## monoclinic Bi2O2Se (C2/c, No. 15)
r2SCAN+rVV10 results
E_form: -0.99 eV per atom
experiment: Bi2O2Se (I4/mmm): formation enthalpy = -438 kJ/mol (at 298 K, from decomposition pressures)

## rhombohedral sodium iridium sulfide NaIrS2 (R-3m, No. 166)
LDA results
remark: doubtful: it includes the strain energy of another functional's geometry
E_form: -0.60 eV per atom

## orthorhombic barium bismuth antimonide Ba2BiSb (Amm2, No. 38)
r2SCAN+rVV10 results
E_form: -1.10 eV per atom

## triclinic potassium osmium oxide KOs2O6 (P-1, No. 2)
r2SCAN results
E_form: -1.34 eV per atom

## orthorhombic strontium antimonide Sr5Sb4 (Cmce, No. 64)
r2SCAN+rVV10 results
E_form: -1.25 eV per atom

## CsW2O6F (C2)
r2SCAN+rVV10 results
E_form: -2.52 eV per atom

## orthorhombic Cs2OsBr2F4 (Fmmm, No. 69)
r2SCAN+rVV10 results
E_form: -2.07 eV per atom

## tetragonal La9Mg2In intermetallic (P4/mmm, No. 123)
r2SCAN results
E_form: -0.10 eV per atom